DFT results

r²SCAN run on BaH2O7Cl2 [C2/c] finished: enthalpy of formation = -0.9 eV per atom [experiment: formation enthalpy -1066 kJ/mol (298 K)]
GGA-PBEsol run on In4Al2As3Bi3 [P3m1] finished: enthalpy of formation = 0.0 eV per atom
r²SCAN run on Zr6FeCo [Amm2] finished: enthalpy of formation = -0.1 eV per atom
MACE-MPA-0 (machine-learned potential) run on Pb4SiGe3 [R3m] finished: enthalpy of formation = 0.3 eV per atom
r²SCAN run on Pd3Zn [I4/mmm] finished: enthalpy of formation = -0.3 eV per atom
r2SCAN+D3(BJ)-ATM run on Zn3Al3Sb2AsSe3 [Cm] finished: enthalpy of formation = -0.6 eV per atom
r²SCAN run on Hf2Ta3N4 [P-3m1] finished: enthalpy of formation = -1.4 eV per atom
r²SCAN run on ScTaPt2 [Amm2] finished: enthalpy of formation = -0.9 eV per atom
r²SCAN run on Au4CuIn [C2/m] finished: enthalpy of formation = -0.1 eV per atom
optB86b-vdW run on Cs2LiGaAs2 [Ibam] finished: enthalpy of formation = -0.6 eV per atom
GGA-PBEsol run on LiY3Te4 [I4/mmm] finished: enthalpy of formation = -1.4 eV per atom
mBEEF run on LiIr2AuO6 [R3] finished: enthalpy of formation = -0.6 eV per atom
r²SCAN run on Li3Cu2O4 [C2/m] finished: enthalpy of formation = -1.4 eV per atom
r²SCAN run on Ta2FeCo [Amm2] finished: enthalpy of formation = 0.0 eV per atom
r²SCAN run on Y2GaAl2 [C2/m] finished: enthalpy of formation = -0.6 eV per atom
DFT-LDA run on B2 cesium chloride finished: enthalpy of formation = -2.2 eV per atom [experiment: formation enthalpy -443.1 kJ/mol, or -2.296 eV/atom (298.15 K, evaluated thermochemical data)]
PET-OMat-S (machine-learned potential) run on YAu3P [P4mm] finished: enthalpy of formation = -0.5 eV per atom
r²SCAN run on ZrPd7Ge2 [I4/mmm] finished: enthalpy of formation = -0.6 eV per atom
r2SCANh run on Ag8Hf3Zr(PO4)8 [P-1] finished: enthalpy of formation = -2.3 eV per atom
r²SCAN run on La3RuIn [P6_3/mmc] finished: enthalpy of formation = -0.5 eV per atom
r²SCAN run on Sr2Ni5B4 [C2/m] finished: enthalpy of formation = -0.3 eV per atom
r2SCANh run on Ba4SrSn11O16 [Pm] finished: enthalpy of formation = -1.9 eV per atom
r²SCAN run on Ni4GaSi [Pmc21] finished: enthalpy of formation = -0.4 eV per atom
r2SCAN+rVV10 run on Ag3HfBr8 [C222] finished: enthalpy of formation = -0.9 eV per atom
HSE run on IrCu2 [Immm] finished: enthalpy of formation = 0.2 eV per atom
HSE06+D3 run on PoS2 [P-3m1] finished: enthalpy of formation = 0.0 eV per atom
r²SCAN run on Mn2BiTe [P-6m2] finished: enthalpy of formation = -0.2 eV per atom
AM05 run on C2Si3 [Cm] (remark: doubtful: it includes the strain energy of another functional's geometry) finished: enthalpy of formation = 0.4 eV per atom
r²SCAN run on Au5In4Al [P1] finished: enthalpy of formation = -0.2 eV per atom
vdW-DF-cx run on LaZn2Ge2 [C2/m] (remark: doubtful: it includes the strain energy of another functional's geometry) finished: enthalpy of formation = -0.5 eV per atom
r²SCAN run on Si3(BO3)4 [I-43d] finished: enthalpy of formation = -2.7 eV per atom
r²SCAN run on HfTiRh6In4 [Amm2] finished: enthalpy of formation = -0.7 eV per atom